Simulation summary

r2SCAN meta-GGA gives layered lithium trititanate a ΔE$_f$ of -3.08 eV per atom.

HSE06 + SOC gives positive charge carriers (holes) in In$_2$GeTe (space group I$\bar{4}$2d) a Seebeck coefficient at 300 K and a carrier concentration of 1e+18 cm⁻³ of 379 μV/K, a Seebeck coefficient at 300 K and a carrier concentration of 1e+19 cm⁻³ of 216 μV/K, a Seebeck coefficient at 300 K and a carrier concentration of 1e+20 cm⁻³ of 96 μV/K and a Seebeck coefficient at 300 K and a carrier concentration of 1e+21 cm⁻³ of 34 μV/K.

r2SCAN+U+rVV10 gives MnSrRbBr$_5$ (space group C2/c) a Mn atomic magnetic moment μ(Mn) of 4.44 μB.

r2SCAN meta-GGA predicts that Ta$_2$Ti$_2$N$_5$ (space group C2/m) has a ρ of 9.12 g/cm^3, a cohesive energy E$_c$ of 7.01 eV per atom and a DOS at E$_F$ of 0.28 per eV per atom.

HSE06 hybrid DFT predicts that a beryllium-on-gallium substitution next to a carbon-on-oxygen substitution in β-gallium oxide (remark: the host may rearrange around C_O(+2)) has a pair binding energy ((Be$_\text{Ga}$–C$_\text{O}$)$^{•}$ from Be$_\text{Ga}$′ + C$_\text{O}^{••}$, energy cost of separating the pair) of 1.08 eV.

r2SCAN with HSE06 band edges gives an interstitial hydrogen atom in InLi$_4$AsO$_6$ (space group C2) (under the most favorable growth conditions for the defect) a formation energy with the Fermi level at midgap of 0.72 eV.

r2SCAN with HSE06 band edges gives an aluminum-on-germanium substitution in Ga$_2$MgGeN$_4$ (space group I$\bar{4}$2m) (remark: further charges may be stable) a free-to-bound emission linewidth at 300 K (electron capture in charge state 0) of 0.49 eV.

r2SCAN meta-GGA predicts that TiLiRbO$_3$ (space group Cmcm) has a mean Bader atomic volume of rubidium of 21.8 Å3, a mean Bader atomic volume of lithium of 3.4 Å3, a mean Bader atomic volume of titanium of 7.5 Å3 and a mean Bader atomic volume of oxygen of 15.5 Å3.

r2SCAN meta-GGA gives the neutral palladium vacancy in Sn$_2$Pd$_2$Ce (space group P2$_1$/m) (Wyckoff position 2e at (0.79, 0.25, 0.0), Pd-rich limit) a formation energy of the unrelaxed defect of 1.54 eV and a total magnetic moment change ΔM of 0.0 μB.

r2SCAN + SOC gives RhMnNbTi (space group P4mm) an orbital moment of Rh for a-axis magnetisation of 0.008 μB.

HSE06 hybrid DFT predicts that Ru$_6$Mo (space group C2/m) (remark: doubtful: it includes the strain energy of another functional's geometry) has a ΔE$_f$ of 0.11 eV per atom.

r2SCAN+rVV10 gives C$_{20}$H$_{13}$N$_3$OS (space group P$\bar{1}$) an electric field gradient V$_{zz}$ at O of 17.3 ×10²¹ V/m², an asymmetry parameter η of the O EFG tensor of 0.70, a size of the O NMR quadrupolar coupling C$_Q$ of 10.7 MHz, a highest O NQR frequency of 2.98 MHz, an electric field gradient V$_{zz}$ at S of 19.7 ×10²¹ V/m² and an asymmetry parameter η of the S EFG tensor of 0.03.

r2SCAN meta-GGA gives antifluorite lithium telluride a V/N of 23.0 A^3/atom. Experimentally, it has a volume of 22.93 Å³/atom (diffraction).

r2SCAN meta-GGA gives crystalline Mo$_3$ZrC$_4$ deposited on Al$_2$O$_3$ (remark: a learned potential made the glass; this method failed its lab check) an effective work function of 4.016 eV.

G0W0+BSE predicts that SrSbAsO6 (space group P-31m) has an E$_b$ (lowest direct exciton) of 0.797 eV and an index of refraction at 589 nm (excitons included) of 1.875.

r2SCAN meta-GGA gives Ca$_3$WO$_6$ (tricalcium tungstate) (space group P2$_1$/c) a root-mean-square displacement of Ca along one axis at 298 K of 0.087 Å, a root-mean-square displacement of W along one axis at 298 K of 0.060 Å and a root-mean-square displacement of O along one axis at 298 K of 0.092 Å.

r2SCAN meta-GGA gives the (001) surface of ZrPtSi (space group Pnma) (ending in Zr over Si) a surface formation energy of 2.48 J/m2.

r2SCAN meta-GGA gives Hf3Pd4Al (space group P4/mmm) a mean Bader atomic volume of hafnium of 14.1 Å3, a mean Bader atomic volume of palladium of 21.3 Å3 and a mean Bader atomic volume of aluminum of 9.1 Å3.

r2SCAN meta-GGA predicts that Ni$_2$AcAs$_2$ (space group I4/mmm) has a V/N of 18.7 A^3/atom.

r2SCAN+rVV10 gives a random substitutional alloy of Hf$_{0.733}$Zr$_{0.267}$S$_3$ (space group P2$_1$/m) a ΔH$_{mix}$ of 0.1 meV atom⁻¹, a solid-solution interaction parameter W of 0.003 eV per shared site, a ρ of 5.07 g/cm^3 and a departure of the cell volume from Vegard's law (positive if larger) of 0.1 %.

r2SCAN+rVV10 gives InPdCa (space group Pnma) a ρ of 6.49 g/cm^3, a formation energy with respect to competing phases of -27 meV atom⁻¹, a cohesive energy E$_c$ of 3.86 eV per atom and a DOS at E$_F$ of 0.43 per eV per atom.

r2SCAN meta-GGA gives In$_3$Cu$_4$Ni$_4$Pd (space group P3m1) (P = 9 GPa) a V/N of 12.9 A^3/atom.

r2SCAN+U predicts that AlFeNa$_2$O$_4$ (space group P2$_1$) has a max. atomic moment of 3.74 μB, a magnetisation μ$_{0M}$ of 0.00 T and a FM stabilisation energy against the most favourable competing order of -145 meV per magnetic atom.

r2SCAN meta-GGA gives the (011) surface of Ta3MnRu4 (space group Pmmm) (ending in MnRu over TaRu and, on the other side, ending in TaRu over TaRu and TaRu) an averaged surface energy E$_{surf}$ of 2.72 J/m2 and a mean surface stress (f$_{xx}$ + f$_{yy}$)/2 (tension positive) of 2.4 N/m.

r2SCAN meta-GGA predicts that InRh$_3$V$_2$ (space group P4/mmm) has a reflectance at 450 nm of 60 %, a reflectance at 550 nm of 58 %, a reflectance at 633 nm of 60 % and a reflectance at 650 nm of 60 %.

r2SCAN meta-GGA gives SrLi$_4$N$_2$ (space group I4$_1$/amd) (at T = 300 K) a third-order anharmonic force in classically sampled thermal configurations as a percent of the harmonic force of 18, a percent of heat-carrying phonon scattering due to four-phonon processes of 6 and an off-diagonal contribution to lattice thermal conductivity in percent of 8.

r2SCAN+rVV10 with HSE06 band edges predicts that P21/c NdS2(100) on Fm-3m CrN(100) (remark: 4f levels left out) has a barrier height for holes going from NdS$_2$ to CrN of -0.74 eV and a barrier height for electrons going from CrN to NdS$_2$ of -1.34 eV.

r2SCAN meta-GGA gives Zn$_8$Ir$_4$Y (space group I4/mmm) a D(E$_F$) of 0.31 per eV per atom.

r2SCAN meta-GGA predicts that Na4Ga3Ge3O12(BH4) (space group P-43n) has a shortest H–B bond length of 1.22 Å, a shortest Ge–O bond length of 1.75 Å, a shortest Ga–O bond length of 1.83 Å and a shortest Na–O bond length of 2.29 Å.

r2SCAN with HSE06 band edges gives Fe on Ti's site in Ba4Ti3O10 (space group Fmm2) (site 8c at 0 0.14 0.49, in the growth that favours it most) a formation energy in the -2 charge state with the Fermi level at the valence band maximum of 5.13 eV.

r2SCAN+rVV10 predicts that AmCl$_3$·6H$_2$O (space group P2/c) has a mean Bader atomic volume of americium of 17.6 Å3, a mean Bader atomic volume of oxygen of 17.4 Å3, a mean Bader atomic volume of hydrogen of 2.1 Å3 and a mean Bader atomic volume of chlorine of 32.4 Å3.

r2SCAN meta-GGA gives Bi$_2$SF$_4$ (space group P4$_2$/mnm) an in-plane (ab) electron effective mass of 0.17 m0 and an electron mass parallel to the c-axis of 0.29 m0.